Simulation summary

CaO2H2 [P-3m1] by PBE+D3, Reuss's bound, as under hydrostatic pressure → K0 36 GPa; vs lab value: bulk modulus = 39.6 GPa (trigonal portlandite (brucite group), single crystal, Brillouin spectroscopy)
LaAgCu4 [F-43m] by vdW-DF3-opt1 → density of states N(E) averaged over approximately EF ± 0.2 eV 0.506 states/eV per atom
Ca3Pd7Ga2 [R-3m] by r2SCAN meta-GGA → real permittivity ε′ at 633 nm -6.8, imaginary part of the dielectric function at 633 nm 17
Ti2VCu [P4/mmm] by r2SCAN meta-GGA → average V spin magnetic moment within the atomic sphere 1.95 μB
B-Nb2O5 [C2/c], Nb-site Re (ReNb), on 1 of 8 sublattice sites by r2SCAN meta-GGA → a-axis length 12.84 angstrom, unit-cell edge length b 4.882 angstrom, c lattice constant 5.527 angstrom, avg. dopant–NN distance (6 neighbors) 1.969 angstrom, ΔV/V (per-atom volumes) -0.484 %
GaPSe4 [P2_1/c] by r2SCAN+rVV10 → principal EFG component Vzz at the Ga site 2.45 ×10²¹ V/m², asymmetry parameter η of the Ga EFG tensor 0.57, magnitude of CQ(Ga) 10.1 MHz, highest-frequency Ga NQR line 5.35 MHz, principal EFG component Vzz at the P site 0.33 ×10²¹ V/m², asymmetry parameter η of the P EFG tensor 0.90
Sr5BaTe6 [C2/m], positive charge carriers (holes) by HSE06 + SOC → maximum PF/τ at 300 K 5.5 ×10¹⁰ W/(m K² s), maximum PF/τ at 600 K 15 ×10¹⁰ W/(m K² s), maximum PF/τ at 900 K 26 ×10¹⁰ W/(m K² s)
SnNi2BiO6 [R3] by HSE06 hybrid DFT → calculated bandgap 0.77 eV